{"compound": "AuTaO4", "space_group": "P2_1/c, #14", "method": "PET-MAD, harmonic, on a structure that the potential relaxed and DFT didn't", "ratio of the lowest phonon gap's upper edge to its lower (1 if there is no gap) by a learned potential": 1.15, "zero-point energy by a learned potential [meV per atom]": 65.9, "vibrational entropy at 298 K by a learned potential [J/(mol K)]": 126.0}
{"compound": "Sc2IrO6", "space_group": "P4_2/mnm, #136", "method": "r²SCAN", "isochoric heat capacity (50 K) [J/(mol K)]": 18.0, "isochoric heat capacity (100 K) [J/(mol K)]": 60.3, "isochoric heat capacity (200 K) [J/(mol K)]": 131.4, "isochoric heat capacity (298 K) [J/(mol K)]": 169.2, "isochoric heat capacity (600 K) [J/(mol K)]": 207.9, "isochoric heat capacity (1000 K) [J/(mol K)]": 217.8}
{"compound": "HfCu2Zn", "space_group": "Fm-3m", "method": "PBEsol", "lowest optical phonon at the zone centre (negative if imaginary) [cm⁻¹]": 144.3, "mean linear thermal expansion coefficient at 300 K [10⁻⁶/K]": 12.44, "mean Grüneisen parameter at 300 K": 1.915, "heat capacity at constant pressure at 300 K [J/(mol K)]": 98.60, "entropy at 298.15 K [J/(mol K)]": 148.80}
{"compound": "In4Sn5Bi", "space_group": "P4/mmm", "method": "r²SCAN", "energy above hull [meV/atom]": 165, "cohesive energy [eV/atom]": 2.67, "states at Fermi level [per eV per atom]": 0.46, "unenhanced Sommerfeld coefficient [mJ/(mol K²)]": 10.8, "density [g/cm³]": 7.65, "formation energy with spin-orbit coupling [eV/atom]": 0.150}
{"compound": "Ba2Ag2Ga3", "space_group": "C2/m, #12", "method": "r²SCAN", "energy above hull [meV/atom]": 123, "cohesive energy [eV/atom]": 2.93, "states at Fermi level [per eV per atom]": 0.52, "unenhanced Sommerfeld coefficient [mJ/(mol K²)]": 8.54, "density [g/cm³]": 6.43}
{"compound": "TaVSe5", "space_group": "P-1, #2", "method": "PBEsol+DMFT", "electronic heat capacity coefficient γ [mJ/(mol K²)]": 14.630}
{"compound": "Nb5W4Mo", "space_group": "P4/mmm, #123", "method": "PBEsol+DMFT", "electronic heat capacity coefficient γ [mJ/(mol K²)]": 14.85}
{"compound": "Ni6Ir2Ga", "space_group": "P-1", "method": "r²SCAN", "energy above hull [meV/atom]": 58, "cohesive energy [eV/atom]": 5.08, "states at Fermi level [per eV per atom]": 1.03, "unenhanced Sommerfeld coefficient [mJ/(mol K²)]": 21.78, "density [g/cm³]": 12.62, "formation energy with spin-orbit coupling [eV/atom]": -0.082}
{"compound": "Ba3SSe2", "space_group": "Immm, #71", "method": "PBEsol", "lowest optical phonon at the zone centre (negative if imaginary) [cm⁻¹]": 68.41, "mean electronic relative permittivity": 5.341, "mean linear thermal expansion coefficient at 300 K [10⁻⁶/K]": 13.13, "mean Grüneisen parameter at 300 K": 1.398, "heat capacity at constant pressure at 300 K [J/(mol K)]": 148.44, "entropy at 298.15 K [J/(mol K)]": 263.40}
{"compound": "WV3C4", "space_group": "Amm2, #38", "method": "PBEsol+DMFT", "electronic heat capacity coefficient γ [mJ/(mol K²)]": 18.920}
{"compound": "FeNi9In2", "space_group": "P4/mmm, #123", "method": "r²SCAN", "energy above hull [meV/atom]": 50, "cohesive energy [eV/atom]": 4.35, "states at Fermi level [per eV per atom]": 0.54, "unenhanced Sommerfeld coefficient [mJ/(mol K²)]": 15.1, "density [g/cm³]": 9.34}
{"compound": "Cu4TeSe5", "space_group": "Pmmn", "method": "r²SCAN", "energy above hull [meV/atom]": 101, "cohesive energy [eV/atom]": 3.11, "states at Fermi level [per eV per atom]": 0.64, "unenhanced Sommerfeld coefficient [mJ/(mol K²)]": 15.0, "density [g/cm³]": 6.15, "formation energy with spin-orbit coupling [eV/atom]": -0.064}
{"compound": "VCoIr", "space_group": "P6_3/mmc, #194", "method": "r²SCAN", "energy above hull [meV/atom]": 47, "cohesive energy [eV/atom]": 5.86, "states at Fermi level [per eV per atom]": 0.42, "unenhanced Sommerfeld coefficient [mJ/(mol K²)]": 2.97, "density [g/cm³]": 13.37, "formation energy with spin-orbit coupling [eV/atom]": -0.361}
{"compound": "TaNi2Te2", "space_group": "Pnma, #62", "method": "PBEsol+DMFT at 600 K with a fixed double counting", "magnetic ions' share of the states at the poorer edge of the gap by DMFT, taken as 0 if there is no gap or a wide band sets it [%]": 0.00, "electronic heat capacity coefficient by DMFT [mJ/(mol K²)]": 6.65}
{"compound": "Sr4MoO6", "space_group": "C2/c, #15", "method": "r2SCAN+U", "vibrational entropy (50 K) [J/(mol K)]": 20, "vibrational entropy (100 K) [J/(mol K)]": 75, "vibrational entropy (200 K) [J/(mol K)]": 185, "vibrational entropy (298 K) [J/(mol K)]": 272, "vibrational entropy (600 K) [J/(mol K)]": 447, "vibrational entropy (1000 K) [J/(mol K)]": 583}
{"compound": "TaWNb2Si4P4", "space_group": "I4mm, #107", "method": "PBEsol+DMFT", "electronic heat capacity coefficient γ [mJ/(mol K²)]": 6.41}
{"compound": "YCr2Si2", "space_group": "I4/mmm, #139", "system": "-2% (001) biaxial strain", "method": "PBEsol+DMFT", "electronic heat capacity coefficient γ [mJ/(mol K²)]": 37.340}
{"compound": "K3Pb5ThF17", "space_group": "P1, #1", "system": "element: F", "method": "r2SCAN, harmonic, at constant volume", "harmonic heat capacity at 298 K by r2SCAN [J/(mol K)]": 601}
{"compound": "CeFe2Al10", "space_group": "Cmcm, #63", "lab value": "Sommerfeld coefficient 14 mJ/(mol K²) (towards 0 K, from the heat capacity, on a polycrystal)", "method": "r²SCAN", "energy above hull [meV/atom]": 0.0, "cohesive energy [eV/atom]": 4.09, "states at Fermi level [per eV per atom]": 0.25, "unenhanced Sommerfeld coefficient [mJ/(mol K²)]": 7.5, "density [g/cm³]": 4.27}
{"compound": "TiZr2Zn3", "space_group": "P4/mmm, #123", "method": "PBEsol+DMFT", "electronic heat capacity coefficient γ [mJ/(mol K²)]": 2.970}
{"compound": "AlB2-type VB2", "system": "shear strain of +3% between the [0001] and [1-100] directions", "lab value": "unstrained VB2 (P6/mmm): Sommerfeld coefficient 4.83 mJ/(mol K²)", "method": "PBEsol+DMFT", "electronic heat capacity coefficient γ [mJ/(mol K²)]": 3.573}
{"compound": "Fe4Rh3Pd", "space_group": "P4/mmm, #123", "method": "r²SCAN", "energy above hull [meV/atom]": 45, "cohesive energy [eV/atom]": 5.06, "states at Fermi level [per eV per atom]": 0.73, "unenhanced Sommerfeld coefficient [mJ/(mol K²)]": 13.68, "density [g/cm³]": 9.79}
{"compound": "Mg3SeS2", "space_group": "Immm, #71", "method": "r²SCAN", "vibrational entropy (50 K) [J/(mol K)]": 8.4, "vibrational entropy (100 K) [J/(mol K)]": 42.6, "vibrational entropy (200 K) [J/(mol K)]": 114.6, "vibrational entropy (298 K) [J/(mol K)]": 166.8, "vibrational entropy (600 K) [J/(mol K)]": 266.4, "vibrational entropy (1000 K) [J/(mol K)]": 342.0}
{"compound": "half-Heusler ScNiSb", "method": "r²SCAN", "mean linear thermal expansion coefficient at 300 K [10⁻⁶/K]": 9.864, "mean Grüneisen parameter at 300 K": 1.615, "heat capacity at constant pressure at 300 K [J/(mol K)]": 70.80, "entropy at 298.15 K [J/(mol K)]": 90.33}
{"compound": "TmNi2B2C", "space_group": "I4/mmm", "method": "r²SCAN", "energy above hull [meV/atom]": 0.0, "states at Fermi level [per eV per atom]": 0.55, "unenhanced Sommerfeld coefficient [mJ/(mol K²)]": 7.74, "density [g/cm³]": 8.44}
{"compound": "NiMnS4", "space_group": "C2/m, #12", "method": "r2SCAN+rVV10", "energy above hull [meV/atom]": 85, "cohesive energy [eV/atom]": 3.99, "states at Fermi level [per eV per atom]": 0.21, "unenhanced Sommerfeld coefficient [mJ/(mol K²)]": 2.94, "density [g/cm³]": 3.88}
{"compound": "PdCo8", "space_group": "I4/mmm", "method": "PBEsol+DMFT", "electronic heat capacity coefficient γ [mJ/(mol K²)]": 163.80}
{"compound": "Ti2AlN MAX phase", "system": "shear strain of +1.12% between the [0001] and [11-20] directions", "lab value": "unstrained Ti2AlN (MAX phase, P63/mmc): Sommerfeld coefficient 5.92 mJ/(mol K²) (low-temperature heat capacity)", "method": "PBEsol+DMFT", "electronic heat capacity coefficient γ [mJ/(mol K²)]": 5.552}
{"compound": "CuPN2", "space_group": "I-42d, #122", "system": "element: Cu", "method": "r2SCAN, harmonic", "ratio of the lowest phonon gap's upper edge to its lower (1 if there is no gap) by r2SCAN": 1.05, "zero-point energy by r2SCAN [meV per atom]": 91.8, "vibrational entropy at 298 K by r2SCAN [J/(mol K)]": 64.0, "mean frequency of Cu's vibrations by r2SCAN [cm⁻¹]": 129, "mean force constant of Cu by r2SCAN [N/m]": 73, "root-mean-square displacement of Cu along one axis at 0 K by r2SCAN [Å]": 0.047}
{"compound": "Cu3Zn4", "space_group": "P6_3/m, #176", "method": "r²SCAN", "energy above hull [meV/atom]": 27, "cohesive energy [eV/atom]": 2.60, "states at Fermi level [per eV per atom]": 0.26, "unenhanced Sommerfeld coefficient [mJ/(mol K²)]": 4.34, "density [g/cm³]": 8.47}
{"compound": "Cd4TeS3", "space_group": "R3m, #160", "method": "r2SCAN+rVV10", "vibrational entropy (50 K) [J/(mol K)]": 61.6, "vibrational entropy (100 K) [J/(mol K)]": 134.4, "vibrational entropy (200 K) [J/(mol K)]": 242.4, "vibrational entropy (298 K) [J/(mol K)]": 315.2, "vibrational entropy (600 K) [J/(mol K)]": 450.4, "vibrational entropy (1000 K) [J/(mol K)]": 551.2}
{"compound": "Fe3Te2", "space_group": "Ibam, #72", "method": "r2SCAN+rVV10", "energy above hull [meV/atom]": 70, "cohesive energy [eV/atom]": 3.97, "states at Fermi level [per eV per atom]": 0.45, "unenhanced Sommerfeld coefficient [mJ/(mol K²)]": 5.25, "density [g/cm³]": 6.82, "formation energy with spin-orbit coupling [eV/atom]": -0.007}